According to DFT (r2SCAN), orthorhombic lanthanum gallium oxide [#62] (absolute temperature 600 K) has a frequency below which phonons contribute 50% of κL of 65 cm-1 and a frequency below which phonons contribute 90% of κL of 401 cm-1. According to DFT (PBEsol), Au1 Pd1 S4 V2 [#149] has a formation energy of -0.8 eV per atom. At the DFT (r2SCAN) level, Hf2Ni2AlBi [I-42d] shows a magnitude of the Ni quadrupole coupling constant of 19.5 MHz, a highest-frequency Ni NQR line of 11.1 MHz, a Vzz(Al) of -0.51 ×10²¹ V/m², an aluminum electric field gradient (EFG) asymmetry parameter of 0.00, a magnitude of the Al quadrupole coupling constant of 1.82 MHz and a highest-frequency Al NQR line of 0.546 MHz. According to hybrid DFT (HSE06), AlO [P41212] (on the lattice of GaO) has a calculated bandgap of 4.2 eV. At the DFT (r2SCAN) level, ordered Ba1.5Sr1.5Zn2 [#38] shows a formation energy of -0.1 eV per atom. According to r²SCAN+SOC, Ge3 S14 Y6 [#143] (remark: The undoped crystal's own electrons and holes change the coefficient by 10 μV/K or more up to 10¹⁸ per cm³ at 900 K, and the second set's often at heavier doping and lower temperature too. Those values hang on the gap, and on giving electrons and holes the same relaxation time. r2SCAN usually makes a gap too narrow. HSE06 gives these bands a gap of 1.98 eV; The holes are so heavy that they may hop rather than move in bands, which the calculation assumes) has a σ/τ at zero doping and T = 900 K of 0.0010 ×10¹⁸ per Ω m s. At the r²SCAN+rVV10 level, Sc3SeI4Cl3 [P3m1] shows a Vzz(Sc) of 0.47 ×10²¹ V/m², a scandium electric field gradient (EFG) asymmetry parameter of 0.52, a magnitude of the Sc quadrupole coupling constant of 2.52 MHz, a highest-frequency Sc NQR line of 0.525 MHz, a Vzz(Se) of -0.88 ×10²¹ V/m² and a selenium electric field gradient (EFG) asymmetry parameter of 0.00. According to r²SCAN+U, SrPuO3 [Pnma] has a Vzz(Sr) of -5.78 ×10²¹ V/m², a strontium electric field gradient (EFG) asymmetry parameter of 0.44, a magnitude of the Sr quadrupole coupling constant of 42.6 MHz and a highest-frequency Sr NQR line of 6.99 MHz. According to DFT (r2SCAN), Cu1 Si4 Ti4 [#12] has a Ti 3d partial density of states at the Fermi level per eV per Ti atom of 0.83, a Cu 3d partial density of states at the Fermi level per eV per Cu atom of 0.12 and a Si 3p partial density of states at the Fermi level per eV per Si atom of 0.083. According to r²SCAN+U, Bi2 Ni1 O6 Pb1 [#146] has a number of electrons in occupied 6p states per Bi atom of 1.3, a centroid of the occupied Bi 6p PDOS (E_VBM = 0) of -3.46 eV, a number of electrons in occupied 3d states per Ni atom of 8.2, a centroid of the occupied Ni 3d PDOS (E_VBM = 0) of -2.72 eV, a number of electrons in occupied 2p states per O atom of 5.0 and a centroid of the occupied O 2p PDOS (E_VBM = 0) of -2.54 eV. At the DFT (r2SCAN) level, ZrFeCoSi2 [I-4m2] shows a number of electrons in occupied 4d states per Zr atom of 3.0, an occupied Zr 4d band centre relative to EF of -2.73 eV, a number of electrons in occupied 3d states per Fe atom of 7.1, an occupied Fe 3d band centre relative to EF of -1.76 eV, a number of electrons in occupied 3d states per Co atom of 8.0 and an occupied Co 3d band centre relative to EF of -2.11 eV. According to r²SCAN+D4, Au1 Ge1 Y1 [#186] has a unit-cell edge length a of 4.414 Å and a unit-cell edge length c of 7.368 Å. In the lab, Au1 Ge1 Y1 (P63mc) shows a = 4.41, c = 7.309 Å (diffraction). According to DFT (r2SCAN), Ba2 O6 Pr1 Sb1 [#148] has an upper limit of the phonon spectrum of 735 cm-1, a ⟨ωph⟩ of 282 cm-1, a ΘD from the first moment of the phonon DOS of 541 K, a maximum phonon gap of 96 cm-1, a ZPE of 52.5 meV per atom and an isochoric specific heat capacity (298 K) of 0.326 kJ/(kg K). At the r²SCAN+U and HSE06 level, B4 Ho2 Ni1 O10 [#14] shows an ion-clamped dielectric constant of 3.42, an ionic contribution to the dielectric constant of 5.97, a refraction index of 1.85, a refractive index anisotropy (Δn) of 0.043, a R (below Eg) of 0.089 and an electronic polarizability αe of 16.1 Å³ per formula unit. According to r²SCAN+U, Fe4 O8 Sr1 [#2] has a second-order elastic constant C11 of 252 GPa, a second-order elastic constant C12 of 73.9 GPa, a second-order elastic constant C13 of 30.0 GPa, a second-order elastic constant C22 of 206 GPa, a second-order elastic constant C23 of 32.5 GPa and a second-order elastic constant C33 of 114 GPa. According to DFT (r2SCAN), Ba1 Pt1 Sn4 [#63] has an imaginary part of the interband dielectric function at 3 eV of 12 and an imaginary part of the interband dielectric function at 5 eV of 6.3. According to DFT (r2SCAN), Au1 Ga1 Zr1 [#187] has a ρ_calc of 10.70 g/cm3, a ΔE vs. competing phases of -38 meV per atom, a cohesive energy Ec of 4.66 eV per atom and a N(EF) of 0.30 per eV per atom. At the DFT (r2SCAN) level, Gd2 Mg1 O4 [#164] shows a ρ_calc of 7.09 g/cm3, a ΔE vs. competing phases of 73 meV per atom and a cohesive energy Ec of 6.45 eV per atom. At the r²SCAN+rVV10 level, Bi2 Ni2 Pr1 (100) [#129] (non-spin-polarized) shows a workfunction of 4.0 eV. According to r²SCAN+rVV10, I-42d copper aluminum ditelluride (001) covered by P-4m2 InGaAs2(001) [zincblende (100)], lattice match 4 has a closest atomic contact across the interface of 2.36 Å. According to r²SCAN+rVV10, As1 Ge1 Te2 Zr2 [#115] has an E_exf of 25.6 meV/Å² and an exfoliation energy E_exf (dispersion term omitted) of 6.24 meV/Å². According to optPBE-vdW, As2 O1 S2 [#36] has an average volume per atom of 21 Å³ per atom. According to DFT (r2SCAN), C2 W1 Zr1 (11-28) [#194] has a workfunction of 3.6 eV. According to r²SCAN+rVV10, K2LiNp2S6 [C2/m] has a maximum local spin magnetic moment μ_spin within a sphere of 2.64 μ_B.